Computed values

compound; symmetry; functional; result; measured
CsRh2Te2; I4/mmm; PBE; "density 6.96 g/cm³; energy above competing phases 57 meV/atom; cohesive energy 3.85 eV/atom; states at Fermi level 1.16 per eV per atom"; -
ZnO (zinc oxide); F-43m; PBEsol; volume 12 Å³/atom; ZnO (P63mc): volume 11.80 Å³/atom (diffraction)
OsOCl2; Immm; r2SCAN+rVV10; "largest atomic moment 0.39 μB; magnetisation 0.00 T"; -
SrO (strontium oxide); P63/mmc; a calculation of effective masses (r2SCAN on HSE06's structure, without spin-orbit coupling); "hole mass in the lightest direction 0.47 mₑ; hole mass in the heaviest direction 3.91 mₑ; holes' distance to the next band at their edge 0.29 eV; electrons' least distance to the next band, among the states near their edge 3.59 eV; holes' least distance to the next band, among the states near their edge 0.20 eV"; -